{"compound": "ordered Zr0.75Ti0.25S2", "space_group": "R-3m", "system": "under 2 GPa", "method": "r2SCANh", "theoretical E_gap [eV]": 1.01}
{"compound": "Zn2CaP2", "space_group": "P-3m1", "system": "with r2SCAN cell and atomic positions", "method": "CAM-B3LYP", "theoretical E_gap [eV]": 4.04}
{"compound": "GaRhZrMg", "space_group": "F-43m", "method": "PBEsol", "theoretical E_gap [eV]": 0.00}
{"compound": "Cd4SeSPo2", "space_group": "I-4", "method": "rSCAN", "theoretical E_gap [eV]": 0.31}
{"compound": "Ge2Sn3ZnO6", "space_group": "P4mm", "method": "GW (G0W0@r2SCAN)", "theoretical E_gap [eV]": 1.39}
{"compound": "Au3Ag", "space_group": "Pmm2", "method": "HSE06", "theoretical E_gap [eV]": 0.00}
{"compound": "Ti3HfSi2C6", "space_group": "P3m1", "system": "+1.6% [11-20] uniaxial strain", "method": "B3PW91", "theoretical E_gap [eV]": 1.84}
{"compound": "Mn2Au3Cu", "space_group": "P4/mmm", "method": "HSEsol", "remark": "doubtful: it relaxed to a cell whose proportions differ from the given one's by over 8%", "theoretical E_gap [eV]": 0.00}
{"compound": "β-SrGeP2O8", "method": "GW (G0W0@r2SCAN)", "theoretical E_gap [eV]": 7.97}
{"compound": "TiMgBiO5", "space_group": "P2_1/c", "method": "HSE06", "theoretical E_gap [eV]": 0.00}
{"compound": "Zn2Si2PAs3", "space_group": "C2", "method": "HSE06", "theoretical E_gap [eV]": 1.79}
{"compound": "Ba3P", "space_group": "R-3m", "method": "r2SCAN+rVV10", "theoretical E_gap [eV]": 0.00}
{"compound": "CuFeSb", "space_group": "R3m", "method": "HSE06", "theoretical E_gap [eV]": 0.00}
{"compound": "Lu2Ge2O7", "space_group": "C2/m", "method": "HSE06", "theoretical E_gap [eV]": 5.75}
{"compound": "ZrW2O8", "space_group": "C2/m", "observed": "ZrW2O8 (P213): band gap 4.0 eV", "method": "vdW-DF3-opt2", "theoretical E_gap [eV]": 3.39}
{"compound": "Mn2MgS4", "space_group": "I4_1/amd", "method": "HSE06", "theoretical E_gap [eV]": 0.00}
{"compound": "V2IrBaO8", "space_group": "P-3", "method": "r²SCAN", "theoretical E_gap [eV]": 0.18}
{"compound": "ThPbLi2Br8", "space_group": "P-1", "method": "HSE06", "theoretical E_gap [eV]": 4.30}
{"compound": "AlNi2Ti", "space_group": "P4/mmm", "observed": "AlNi2Ti (Heusler, Fm-3m): band gap 0 eV (a metal, no gap)", "method": "HSE06", "theoretical E_gap [eV]": 0.00}
{"compound": "Fr2BeTe2", "space_group": "Ibam", "method": "HSE06", "theoretical E_gap [eV]": 2.74}
{"compound": "TaZrN3", "space_group": "Pnma", "method": "HSE06", "theoretical E_gap [eV]": 0.47}
{"compound": "C4H5NO3", "space_group": "P2_12_12_1", "method": "LDA", "theoretical E_gap [eV]": 4.11}
{"compound": "YCO3F", "space_group": "P-62m", "method": "HSE06", "theoretical E_gap [eV]": 6.62}
{"compound": "RbYF4", "space_group": "Cmcm", "method": "HSE06", "theoretical E_gap [eV]": 8.32}
{"compound": "TiNiIn", "space_group": "P63/mmc", "system": "on the lattice of TiPtIn", "method": "HSE06", "theoretical E_gap [eV]": 0.00}
{"compound": "NiIBr", "space_group": "P6_3mc", "method": "HSE06", "theoretical E_gap [eV]": 2.38}
{"compound": "NbRuCuSn", "space_group": "F-43m", "method": "HSE06", "theoretical E_gap [eV]": 0.61}
{"compound": "Sc3InN4", "space_group": "P4/mmm", "system": "+1.5% uniaxial strain along [001], other dimensions held", "method": "PBEsol", "theoretical E_gap [eV]": 0.27}
{"compound": "KNa2VO4", "space_group": "I-42m", "system": "at 5 GPa", "method": "r²SCAN", "theoretical E_gap [eV]": 4.35}
{"compound": "CdPt5Pd2", "space_group": "I4/mmm", "system": "+3.6% shear strain between [001] and [100]", "method": "HISS", "theoretical E_gap [eV]": 0.00}
{"compound": "CdSiP2", "space_group": "I-42d", "observed": "band gap 2.2 eV", "method": "PBEsol", "theoretical E_gap [eV]": 1.25}
{"compound": "Sr2RuTaO6", "space_group": "C2/m", "method": "r²SCAN", "theoretical E_gap [eV]": 0.00}